Computed values

TlYMgCl6 in P-31c; r²SCAN+rVV10 shifted to the HSE06 gap; optical absorption edge at 1 μm⁻¹ (direct transitions only) 5.58 eV; calculated absorption edge offset above Eg 0.22 eV; optical absorption edge at 10 μm⁻¹ (direct transitions only) 5.73 eV; α_direct at λ = 589 nm 0.00 per μm; ideal solar cell efficiency for a 0.5 μm thick absorber with direct absorption only 0.0 %
SrCu2Se2 in Fddd, No. 70; DFT (r2SCAN); energy above the ground-state hull 106 meV/atom; cohesive energy (E_coh) 3.87 eV atom⁻¹; density ρ 5.76 g/cm3
SrAlF6 in R-3m, No. 166; DFT (r2SCAN); absolute value of eQV_zz/h at the aluminum nucleus 1.53 MHz; frequency of the uppermost Al NQR line 0.459 MHz; electric field gradient Vzz at F -5.73 ×10²¹ V/m²; ηQ(F) 0.36
Ni4Al2O7 in P-3m1, No. 164; r²SCAN+U+rVV10; highest magnetic moment on any atom 1.68 μB; volume magnetization μ0M 0.00 T; energy gain of the FM state over the most stable alternative spin configuration -83 meV per magnetic atom
MnFe3Ni8 in Fmmm, No. 69; MACE-MPA-0 (machine-learned potential); ΔEf -0.06 eV atom⁻¹
Y6AuZn5 in Cmmm, No. 65; DFT (r2SCAN); R(450 nm) 47 %; R(550 nm) 48 %; R(633 nm) 49 %; R(650 nm) 49 %
ZrSnO3 in R-3, No. 148; hybrid DFT (HSE06); valence band complexity factor Nv*K* from HSE06 1.0; minimum effective mass of holes over all directions at the HSE06 level 0.57 m0; HSE06-calculated hole mass mh along the highest-mass direction 0.64 m0; minimum same-k energy spacing between the topmost valence band and the next near the valence band maximum in HSE06 2.18 eV; assured hole complexity factor calculated with the HSE06 hybrid functional 1.0; assured hole density-of-states effective mass (HSE06) 0.57 m0
SrMgZnGa2 in I-4m2, No. 119; MACE-MPA-0 (machine-learned potential); ΔEf -0.35 eV atom⁻¹
Sr2CaLa in P4mm, No. 99; DFT (r2SCAN); atomic volume 48.4 A^3/atom
SrRuIrP2 in I-4m2; DFT (r2SCAN); electric field gradient Vzz at Sr -3.25 ×10²¹ V/m²; ηQ(Sr) 0.00; absolute value of eQV_zz/h at the strontium nucleus 24.0 MHz; frequency of the uppermost Sr NQR line 4.00 MHz; ηQ(Ru) 0.00
cubic trisodium bismuthide; hybrid DFT (HSE06); calculated minimum direct band gap 0.18 eV; calculated band-gap energy (incl. SOC) 0.00 eV [experiment: Na3Bi (6-layer polytype, P63/mmc): band gap = 0.07 eV (film, 3 layers, 4.5 K, scanning tunnelling spectroscopy)]
Zr2VNi3 in R-3m, No. 166, neutral nickel on the vanadium site (Ni(V)), 24-atom cell; DFT (LDA); electronic DOS in a window of about ±0.4 eV centered on the Fermi energy 1.182 states/eV per atom
CaGaH5 in F-43m; DFT (PBEsol); atomic volume 9.2 A^3/atom
strontium molybdenum trioxide in P4/mmm, No. 123; hybrid DFT (HSE06); calculated energy band gap 0.00 eV
YAuGa3 in I-4m2, No. 119; DFT (r2SCAN); average Bader charge of Y 1.69 e; average Bader charge of Au -1.14 e; average Bader charge of Ga -0.18 e
WMoPtAl in F-43m; DFT (PBEsol); lowest zone-centre optic mode frequency (negative when imaginary) 130.9 1/cm
Ru5CuGa6 in Immm, No. 71; DFT (r2SCAN); minimum Ru–Ga interatomic distance 2.52 Å; minimum Cu–Ga interatomic distance 2.65 Å
MnCu3 in Pm-3m, at 600 K; DFT (r2SCAN); third- to second-order force ratio F3/F2 in percent at classical thermal displacements 26; percentage contribution of four-phonon processes to the scattering of heat-carrying phonons 22; percentage of κ_lat carried by phonon coherences 9
tungsten diphosphide in C2/m, No. 12, neutral phosphorus on the tungsten site (PW), 36-atom cell; r²SCAN+SOC (remark: doubtful: the average over energy may be far from the value at the Fermi level itself, and can even change the other way); electronic DOS in a window of about ±0.4 eV centered on the Fermi energy 0.277 states/eV per atom
Bi2ZnPdO6 in R3, No. 146, mobile electrons; HSE06 with spin–orbit coupling; thermoelectric power at 600 K and a carrier density of 1e+18 cm⁻³ -612 μV K⁻¹; thermoelectric power at 600 K and a carrier density of 1e+19 cm⁻³ -414 μV K⁻¹; thermoelectric power at 600 K and a carrier density of 1e+20 cm⁻³ -224 μV K⁻¹; thermoelectric power at 600 K and a carrier density of 1e+21 cm⁻³ -74 μV K⁻¹
Mg8Pd2Zn in C2/m, (100) surface, ending in Mg over Mg and MgPd; DFT (r2SCAN); vacuum work function 3.68 eV
Ag2CdI4 in I-42m; r²SCAN+rVV10; ΔEf -0.44 eV atom⁻¹
K2AgSbS4 in Pnn2, No. 34, silver on the potassium site (AgK), site 2a at 0 0 0, in the growth that favours it most; r²SCAN+rVV10 with HSE06 band edges (remark: further charges may be stable); defect formation energy at mid-gap 0.62 eV
In2Al5As5P2 in R3m, No. 160; DFT (PBEsol); atomic volume 23.5 A^3/atom
In2AlCrO6 in R3; r²SCAN+U and HSE06 (remark: signs depend on the cell's orientation); piezoelectric matrix element d11 (strain-charge form) 0.4 pC/N; piezoelectric matrix element d14 (strain-charge form) -0.1 pC/N; piezoelectric matrix element d15 (strain-charge form) 1.8 pC/N; piezoelectric matrix element d22 (strain-charge form) -0.5 pC/N; piezoelectric matrix element d31 (strain-charge form) -1.2 pC/N; piezoelectric matrix element d33 (strain-charge form) 9.2 pC/N
Ba3Ca2Ge2N6 in C2/m, No. 12; DFT (r2SCAN); ΔEf -0.81 eV atom⁻¹
HfNiIr2 in P4/mmm, No. 123; DFT (r2SCAN) (remark: metallic, and in good metals electrons carry most of the heat); bulk-to-shear modulus ratio 1.89; P-wave velocity VP 5.02 km/s; sound velocity vT (shear mode) 2.80 km/s; mean acoustic wave velocity 3.12 km/s; TD 380 K; minimum phonon thermal conductivity 0.99 W/m·K
La2IrGa2 in C2/m, No. 12; DFT (r2SCAN); second-order elastic constant C46 -8.1 GPa
sodium lithium carbonate in P-62m, No. 189, nitrogen replacing oxygen (NO) (5-fold site), 1 in 18; DFT (r2SCAN); M_tot per cell 1 μB; largest single-site spin moment (m_max) 0.436 μB
Cs2CdBr2Cl2 in I4/mmm; r²SCAN+rVV10; energy above the ground-state hull 0.0 meV/atom; cohesive energy (E_coh) 3.06 eV atom⁻¹; density ρ 4.15 g/cm3
CuAuAl2O4 in P-6m2, No. 187; DFT (r2SCAN); 298 K rms displacement ⟨u_c²⟩^(1/2) of copper atoms 0.055 Å; rms vibrational amplitude of copper in a direction perpendicular to c at 298 K 0.102 Å; 298 K rms displacement ⟨u_c²⟩^(1/2) of gold atoms 0.058 Å; rms vibrational amplitude of gold in a direction perpendicular to c at 298 K 0.067 Å; 298 K rms displacement ⟨u_c²⟩^(1/2) of aluminum atoms 0.064 Å; rms vibrational amplitude of aluminum in a direction perpendicular to c at 298 K 0.057 Å
Mg3Pt2Ga in Ibam; DFT (r2SCAN); width of the energy range where the principal components of Re ε differ in sign 0.00 eV; absorptive part ε2 of the interband dielectric function averaged from 800 to 2500 nm 45